Y3ScO6 [R-3, rhombohedral], oxygen vacancy (V_O), 18f site, fractional coordinates 0.03, 0.21, 0.4 | DFT-HSE06 (remark: further charges may be stable) | (+2/+1) double donor level above the valence band 3.22 eV | (+2/+1) double donor level below the conduction band 2.97 eV | (+1/0) donor level above the valence band 4.23 eV | donor ionization energy (+1/0) 1.95 eV | acceptor ionization energy (0/-1) 5.77 eV | (0/-1) acceptor level below the conduction band 0.42 eV
Na2TiCl4 [Pbam, orthorhombic] | r2SCAN+U | mean atoms-in-molecules (AIM) basin volume for Na 9.6 Å³ | mean atoms-in-molecules (AIM) basin volume for Ti 12.2 Å³ | mean atoms-in-molecules (AIM) basin volume for Cl 31.6 Å³
(1 0 0)-oriented SrNi2Si surface [Pmmn, orthorhombic], t_film = 6.0 Å | DFT-HSE06 | D(E) averaged from about 0.2 eV below to about 0.2 eV above E_F 0.483 states/eV per atom
RbBe2F5 [C2, monoclinic] | HISS | volume per atom 15 Å^3/atom [experimental value: RbBe2F5 (P1): volume 14.31 Å³/atom (diffraction)]
(3 1 1)-oriented Y2Al2Ge3 surface [C2/m, monoclinic] | DFT-r2SCAN | surface energy σ 0.9 J m⁻²
Ag2ZnIn2S5 [Cm, monoclinic], zinc vacancy (V_Zn), in the growth regime where the defect forms most readily | r2SCAN with HSE06 band edges (remark: further charges may be stable) | defect formation energy at mid-gap 0.86 eV
copper(II) sulfate (CuSO4) [Pnma, orthorhombic] | rVV10 | formation energy per atom -1.1 eV/atom [experimental value: formation enthalpy -771.4 kJ/mol (chalcocyanite, 298.15 K)]
BaLaCuSe2S [Cmcm, orthorhombic], holes | r2SCAN+SOC | peak thermoelectric power factor per relaxation time at 300 K 7.8 ×10¹⁰ W/(m K² s) | peak thermoelectric power factor per relaxation time at 600 K 22 ×10¹⁰ W/(m K² s) | peak thermoelectric power factor per relaxation time at 900 K 32 ×10¹⁰ W/(m K² s)